First-principles data

At the DFT-r2SCAN level, CaTaVIr2 in I-4m2 (remark: metallic, and in good metals electrons carry most of the heat) shows a bulk over shear modulus of 3.00, a longitudinal sound speed of 4.54 km/s, a transverse sound speed of 2.18 km/s, a mean sound speed of 2.45 km/s, a Debye temperature of 272 K and a minimum lattice thermal conductivity of 0.69 W/(m K). At the r2SCAN+rVV10 level, triclinic Zn2RuCl8 in P-1, No. 2 shows an electron effective mass of 11.00 m_e. At the DFT-PBEsol level, cubic Lu6Al2O in Fm-3m, No. 225 shows a volume of 21.5 Å³/atom. At the DFT-r2SCAN level, rhombohedral EuPdF6 in R-3, No. 148 shows a site moments (Eu) of 6.02 μB and a site moments (Pd) of 0.54 μB. According to DFT-r2SCAN, the (010) face of monoclinic Cu2CdGeS3Se in Cm, No. 8 (slab thickness = 3.9 Å) has a surface ionization energy of 5.91 eV. At the DFT-r2SCAN level, Ca2CuGe3 in Pmm2 shows a mean interband ε2 from 800 to 2500 nm of 15. According to r2SCAN+rVV10, triclinic AgCuSF6 in P1, No. 1 has a density of 4.02 g/cm³, an energy above competing phases of 111 meV/atom and a cohesive energy of 3.29 eV/atom. At the MACE-MPA-0 (machine-learned potential) level, monoclinic Sc6AsP4Bi in C2/m, No. 12 shows a volume of 20.4 Å³/atom. According to DFT-r2SCAN, MgZnTeSe in R3m has a share of the positive part of the expansion at 300 K that modes with a negative Grüneisen parameter cancel, by r2SCAN of 23 %, a mean linear thermal expansion at 300 K in the full quasi-harmonic approximation by r2SCAN of 7.6 10⁻⁶/K and a thermoelastic relaxation strength at 300 K by r2SCAN of 4.91 parts per thousand. According to r2SCAN+rVV10, triclinic C22H24N2O6S in P1, No. 1 has an elastic constant (C24) of 1.4 GPa, an elastic constant (C25) of -1.0 GPa, an elastic constant (C26) of -0.9 GPa, an elastic constant (C34) of 3.4 GPa, an elastic constant (C35) of 0.2 GPa and an elastic constant (C36) of -1.8 GPa. At the DFT-PBEsol level, tetragonal Rb2SnBrI3 in I4mm, No. 107 shows a hole mass (harmonic mean over directions) of 0.114 m_e. According to r2SCAN+rVV10, C15H12F3N3 in P-1 has a theoretical band gap of 2.49 eV. At the r2SCAN+rVV10 level, GdBi3O6 in C2/c shows a largest atomic moment of 6.87 μB, a magnetisation of 0.00 T and a lead of parallel spins over the best other order of -1 meV per magnetic atom. According to r2SCAN+rVV10, ThBr3Cl in C2/m has an energy above hull of 46 meV/atom, a cohesive energy of 4.51 eV/atom, a density of 5.31 g/cm³ and a formation energy with spin-orbit coupling of -2.081 eV/atom. At the DFT-r2SCAN level, hexagonal Ti6RuSi2 in P-62m, No. 189 shows a mean Bader basin volume (Ti) of 11.8 Å³, a mean Bader basin volume (Ru) of 24.2 Å³ and a mean Bader basin volume (Si) of 23.0 Å³. According to DFT-r2SCAN, the (11-24) face of hexagonal Sc2B2S in P-6m2, No. 187 has a work function of 3.42 eV. At the DFT-PBEsol level, Sr2NiTaO6 in Fm-3m (no spin) shows a volume of 11.8 Å³/atom. According to r2SCAN with HSE06 band edges, Ni on Lu's site in NaLuS2 in R-3m has an emission width at 300 K (electron capture at charge 0) of 0.49 eV. According to DFT-r2SCAN, rhombohedral K3Ag3As2 in R-3m, No. 166 has a volume of 27.6 Å³/atom. Measurements on it find a volume of 27.64 Å³/atom (diffraction). At the DFT-r2SCAN level, rhombohedral Rh3Cu2 in R-3m, No. 166 shows a density of states within about 0.2 eV of the Fermi level of 1.033 states/eV per atom, a shear modulus (Hill average) of 105.9 GPa, a Young's modulus (Hill average) of 274.7 GPa, an elastic constant C11 of 404.0 GPa, an elastic constant C12 of 145.8 GPa and an elastic constant C13 of 137.8 GPa. According to DFT-HSE06, tetragonal Cs3Re2NCl10 in I4/mmm, No. 139 has a theoretical band gap of 2.15 eV. According to DFT-r2SCAN, orthorhombic BaCoAs2 in Fmm2, No. 42 has a resistivity times mean free path along worst axis of 277 ×10⁻¹⁶ Ω m². According to r2SCAN shifted to the HSE06 gap, cubic TlF3 in Im-3, No. 204 has an onset of direct absorption at 10 per μm of 4.89 eV, a direct absorption at 589 nm of 0.00 per μm and an efficiency of an ideal solar cell 0.5 μm thick by direct absorption of 0.0 %. At the r2SCAN+rVV10 with HSE06 band edges level, a fluorine-on-sulfur substitution in orthorhombic Rb2Hg3S4 in Ibam, No. 72 (at the defect's most favorable μ limit) shows a formation energy with Fermi level at valence band top (charge +1) of -0.14 eV, a formation energy with Fermi level at valence band top (charge 0) of 1.66 eV and a formation energy with Fermi level at valence band top (charge -1) of 2.90 eV.